r²SCAN+U run on NiWO4 (P2/c) finished: maximum spin moment within an atomic sphere = 1.70 μ_B; vs experiment: ordered moment = 2.25 μB (single crystal, for Ni, single-crystal neutron diffraction)
r²SCAN+U run on Li₄GdUO₆ (lithium gadolinium uranium oxide) (C2) finished: maximum spin moment within an atomic sphere = 6.84 μ_B
r²SCAN+U run on BaCu(CO₃)₂ (P1̄) finished: maximum spin moment within an atomic sphere = 0.72 μ_B
r2SCAN run on AgCrZrS4 (Cm) finished: maximum spin moment within an atomic sphere = 2.76 μ_B
r2SCAN run on CaFe₄As₁₂ skutterudite finished: maximum spin moment within an atomic sphere = 0.89 μ_B, altermagnetic stabilisation energy, min E_other − min EAM = -15 meV per magnetic atom
r²SCAN+U+rVV10 run on Ti₂VCl₆ (titanium vanadium chloride) (C2/m) finished: maximum spin moment within an atomic sphere = 2.48 μ_B
r²SCAN+U run on Sr₂FeAlO₆ (strontium iron aluminum oxide) (Fm3̄m) finished: maximum spin moment within an atomic sphere = 2.70 μ_B
r2SCAN run on Gd-V-Al compound GdV₂Al₂₀ (Fd3̄m) finished: maximum spin moment within an atomic sphere = 7.06 μ_B
r2SCAN run on Fe-Pd-Al compound Fe₂PdAl₃ (P4/mmm) finished: maximum spin moment within an atomic sphere = 1.93 μ_B
r2SCAN run on CrRu₃Si₂ (chromium ruthenium silicide) (P4/mmm) finished: maximum spin moment within an atomic sphere = 2.65 μ_B
r²SCAN+U run on BaTiF₅ (barium titanium fluoride) (C2/c) finished: maximum spin moment within an atomic sphere = 0.70 μ_B, average spin splitting in the highest 1 eV of occupied states = 0.002 eV, average spin splitting in the lowest 1 eV of unoccupied states = 0.018 eV, altermagnetic stabilisation energy, min E_other − min EAM = 0.0 meV per magnetic atom
r2SCAN run on Fe-Pd-In compound FePd₉In₂ (P4/mmm) finished: maximum spin moment within an atomic sphere = 3.57 μ_B